We ran r²SCAN on La2Pd5Ge2 (#123) and found that its energy of formation is -0.85 eV per atom. When HgZn4SeTe4 (#8) is calculated with PBEsol+D3(BJ) (remark: doubtful: it includes the strain energy of another functional's geometry), the energy of formation is -0.29 eV per atom. We ran DFT-LDA on SrLiZn2Ga (Imm2) and found that its energy of formation is -0.19 eV per atom. When K2TlPaF8 (I-4m2) is calculated with r²SCAN, the energy of formation is -3.46 eV per atom. We ran r²SCAN+rVV10 on Pa2H2SeS2 (#166) and found that its energy of formation is -1.36 eV per atom. When silver orthovanadate (#44) is calculated with DFT-LDA, the energy of formation is -1.06 eV per atom. We ran r²SCANh on Pb7CdZr4Ti4O24 (#42) and found that its energy of formation is -2.60 eV per atom. We ran r²SCAN on RbBiSiO5 (Pna21) and found that its energy of formation is -1.96 eV per atom. We ran BLYP on full-Heusler Co2MnSi and found that its energy of formation is -0.27 eV per atom. In experiments on Co2MnSi (Fm-3m), the formation enthalpy is -0.4394 eV/atom (powder, 298 K, high-temperature direct synthesis calorimetry). We ran r²SCAN on sulvanite Cu3VS4 and found that its energy of formation is -0.72 eV per atom. When HfAuIn (#216) is calculated with r²SCAN, the energy of formation is -0.52 eV per atom. We ran r²SCAN on FeCoB (#127) and found that its energy of formation is -0.21 eV per atom.